DFT results

PtCuAl [C2/m] / DFT (r2SCAN) / energy above hull 56 meV/atom / cohesive energy 5.07 eV/atom / states at Fermi level 0.34 per eV per atom / unenhanced Sommerfeld coefficient 2.37 mJ/(mol K²) / density 11.65 g/cm³ / formation energy with spin-orbit coupling -0.666 eV/atom
Mg3TiCo2 [Fd-3m] / DFT (r2SCAN) / energy above hull 93 meV/atom / cohesive energy 3.26 eV/atom / states at Fermi level 0.51 per eV per atom / unenhanced Sommerfeld coefficient 7.26 mJ/(mol K²) / density 4.09 g/cm³
Sc6IrAl5 [Cmmm] / DFT (r2SCAN) / energy above hull 45 meV/atom / cohesive energy 4.68 eV/atom / states at Fermi level 0.32 per eV per atom / unenhanced Sommerfeld coefficient 9.0 mJ/(mol K²) / density 4.43 g/cm³ / formation energy with spin-orbit coupling -0.577 eV/atom
GaTaO4 [Pnc2] / DFT (r2SCAN) / isochoric heat capacity (50 K) 13.8 J/(mol K) / isochoric heat capacity (100 K) 41.4 J/(mol K) / isochoric heat capacity (200 K) 85.8 J/(mol K) / isochoric heat capacity (298 K) 111.0 J/(mol K) / isochoric heat capacity (600 K) 137.4 J/(mol K) / isochoric heat capacity (1000 K) 144.6 J/(mol K)
MgCo4Al8 [I4/mmm] / DFT (r2SCAN) / energy above hull 92 meV/atom / cohesive energy 4.11 eV/atom / states at Fermi level 0.43 per eV per atom / unenhanced Sommerfeld coefficient 13.3 mJ/(mol K²) / density 4.44 g/cm³
nickel phosphorus triselenide (NiPSe3) [C2/m] / r2SCAN+rVV10 / vibrational entropy (50 K) 17.5 J/(mol K) / vibrational entropy (100 K) 56.0 J/(mol K) / vibrational entropy (200 K) 119.0 J/(mol K) / vibrational entropy (298 K) 162.5 J/(mol K) / vibrational entropy (600 K) 245.0 J/(mol K) / vibrational entropy (1000 K) 308.0 J/(mol K)
Sr3Ga2O6 [I4/mmm] / r2SCAN, harmonic, at constant volume / harmonic heat capacity at 298 K by r2SCAN 228 J/(mol K)
InTi3Ag2 [P4/mmm] / PBEsol+DMFT / electronic heat capacity coefficient γ 32.484 mJ/(mol K²)
NiSb / DFT (r2SCAN) / volume change on forming from the elements -18.7 % / heat of formation -49.2 kJ/mol / energy above competing phases -17.4 kJ/mol
TiW2Al6 [C222], at 12 GPa / PBEsol+DMFT / electronic heat capacity coefficient γ 19.485 mJ/(mol K²)
Sc2MgPt9 [P4/mmm] / DFT (r2SCAN) / energy above hull 2 meV/atom / cohesive energy 6.03 eV/atom / states at Fermi level 0.78 per eV per atom / unenhanced Sommerfeld coefficient 22.2 mJ/(mol K²) / density 16.65 g/cm³ / formation energy with spin-orbit coupling -0.924 eV/atom
LiMoOsAl [F-43m] / PBEsol+DMFT / electronic heat capacity coefficient γ 0.880 mJ/(mol K²)
SrNi2As2 [I4/mmm] / DFT (r2SCAN) / energy above hull 0.0 meV/atom / cohesive energy 4.10 eV/atom / states at Fermi level 0.63 per eV per atom / unenhanced Sommerfeld coefficient 7.45 mJ/(mol K²) / density 6.46 g/cm³; vs experiment: Sommerfeld coefficient 8.7 mJ/(mol K²) (from 0.7 to 3 K, from the heat capacity, on a single crystal)
RhNbO4 [I4_1md] / DFT (r2SCAN) / isochoric heat capacity (50 K) 11.4 J/(mol K) / isochoric heat capacity (100 K) 39.0 J/(mol K) / isochoric heat capacity (200 K) 84.0 J/(mol K) / isochoric heat capacity (298 K) 109.8 J/(mol K) / isochoric heat capacity (600 K) 136.8 J/(mol K) / isochoric heat capacity (1000 K) 144.6 J/(mol K)
half-Heusler ErAuSn [F-43m] / DFT (r2SCAN) / isochoric heat capacity (50 K) 35.4 J/(mol K) / isochoric heat capacity (100 K) 60.0 J/(mol K) / isochoric heat capacity (200 K) 70.5 J/(mol K) / isochoric heat capacity (298 K) 72.9 J/(mol K) / isochoric heat capacity (600 K) 74.4 J/(mol K) / isochoric heat capacity (1000 K) 74.7 J/(mol K)
CsCuAuS2 [Cmme] / r2SCAN+rVV10 / energy above hull 31 meV/atom / cohesive energy 3.61 eV/atom / states at Fermi level 0.35 per eV per atom / unenhanced Sommerfeld coefficient 4.10 mJ/(mol K²) / density 6.13 g/cm³ / formation energy with spin-orbit coupling -0.636 eV/atom